Computed values

| formula | space group | case | lab value | method | volume per atom [Å3/atom] |
|---|---|---|---|---|---|
| 3R-YCuO2 | - | (11-20) in-plane biaxial strain of -2% | - | vdW-DF3-opt1 | 15 |
| orthorhombic CsKC2 | Pnma | - | - | DFT-r2SCAN | 27 |
| Mg5ZnO6 | P-3m1 | - | - | DFT-PBEsol | 9 |
| rhombohedral HgZnSe2 | R3m | - | - | r2SCAN+rVV10 | 26 |
| monoclinic RbSnH2 | C2 | - | - | BEEF-vdW | 32 |
| Zr3CoGe3 | C2/m | - | - | DFT-r2SCAN | 17 |
| rock-salt YSb | Fm-3m | - | volume 29.28 Å³/atom (diffraction) | optB86b-vdW | 29 |
| triclinic Ge4RuP4 | P1 | (001) in-plane biaxial strain of +3% | - | PET-MAD-S 1.6 (machine-learned potential) | 19 |